When LaIr3Ga2 (hexagonal CeCo3B2-type, P6/mmm, Z = 1, powder X-ray diffraction) is measured, the unit cell volume is 105.6 Å³.
Researchers measured Rh2CuSn (Heusler, Fm-3m, 16 atoms per cell) and found that its unit cell volume is 232.2 Å³.
Researchers measured C10H14B2Cl4MnN2O4 (P-1, 37 atoms per cell, 100 K, diffraction) and found that its unit cell volume is 405.9 Å³.
When SiC (moissanite, P63mc, 12 atoms per cell, 6 formula units per cell) is measured, the unit cell volume is 123.8 Å³.
Researchers measured AsO2 (Pnma, 24 atoms per cell, diffraction) and found that its unit cell volume is 327.1 Å³.
Researchers measured CuMn2O4 (fcc, Fd-3m, Z = 8) and found that its unit cell volume is 578 Å³.
When NiS (millerite, R3m, hexagonal axes, 18 atoms per cell, 298 K, X-ray diffraction) is measured, the unit cell volume is 252.4 Å³.
When BaZnCO3F2 (P63/m, 16 atoms per cell, diffraction) is measured, the unit cell volume is 200.9 Å³.
When YbMgCu4 (F-43m, Z = 4, powder XRD) is measured, the unit cell volume is 372.3 Å³.
Researchers measured Rb (Im-3m, 2 atoms per cell, 12 K) and found that its unit cell volume is 174.7 Å³.
Researchers measured MnCoGe (Pnma, 12 atoms per cell, 1.2 K, neutron powder diffraction) and found that its unit cell volume is 159.4 Å³.
When ThPdSn (P63mc, 6 atoms per cell, X-ray diffraction) is measured, the unit cell volume is 143.5 Å³.
Researchers measured LiCoAsO4 (Pnma, Z = 4, powder XRD) and found that its unit cell volume is 306.6 Å³.
Researchers measured Tl (α, hcp, P63/mmc, 2 atoms per cell) and found that its unit cell volume is 56.07 Å³.
When Na2NbF6 (P42/mnm, Z = 2, diffraction) is measured, the unit cell volume is 261.3 Å³.
Researchers measured CoRh2O4 (spinel, Fd-3m, 56 atoms per cell, quenched from 1273 K, X-ray diffraction) and found that its unit cell volume is 614.3 Å³.
Researchers measured TlU2Se6 (Immm, 18 atoms per cell, single crystal, 100 K, single-crystal XRD) and found that its unit cell volume is 485.4 Å³.
Researchers measured MgNi2 (Ni2Mg type, P63/mmc, 24 atoms per cell) and found that its unit cell volume is 317.2 Å³.
When Cs2NaAlF6 (R-3m, hexagonal axes, 60 atoms per cell, diffraction) is measured, the unit cell volume is 987.5 Å³.
Researchers measured BaCeO3 (Pnma, Z = 4, 298 K, diffraction) and found that its unit cell volume is 340.3 Å³.
Researchers measured Cu2ZnSnSe4 (tetragonal, I-4, Z = 2, single crystal, grown by Bridgman method) and found that its unit cell volume is 367.2 Å³.
When Ba6Ga2Co11O26 (P-3m1, Z = 1, diffraction) is measured, the unit cell volume is 520.9 Å³.
Researchers measured N2 (α-N, Pa-3, Z = 4, 4.2 K) and found that its unit cell volume is 181.2 Å³.
Researchers measured PdF2 (high-pressure cubic, Pa-3, Z = 4) and found that its unit cell volume is 150.7 Å³.
Researchers measured PdSe (tetragonal, P42/m, Z = 8) and found that its unit cell volume is 311.6 Å³.
When MnCO3 (R-3c, hexagonal axes, 30 atoms per cell, 295 K, diffraction) is measured, the unit cell volume is 308.6 Å³.
When YbSe (Fm-3m, 8 atoms per cell, diffraction) is measured, the unit cell volume is 181.3 Å³.
When Au3Nd3Sb4 (Au3Y3Sb4 type, I-43d, 40 atoms per cell) is measured, the unit cell volume is 988.3 Å³.
When Ba5(BO3)3F (orthorhombic, Sr5(BO3)3F type, Pnma, Z = 4, Pnma setting, X-ray diffraction) is measured, the unit cell volume is 1161 Å³.
When ThS (Fm-3m, 8 atoms per cell, diffraction) is measured, the unit cell volume is 182.4 Å³.
When C5H7N4O (P-1, 34 atoms per cell, 293 K, diffraction) is measured, the unit cell volume is 310.5 Å³.
When K2Na2Sm4Nb2O13 (C2/c, 92 atoms per cell, 294 K, diffraction) is measured, the unit cell volume is 1377 Å³.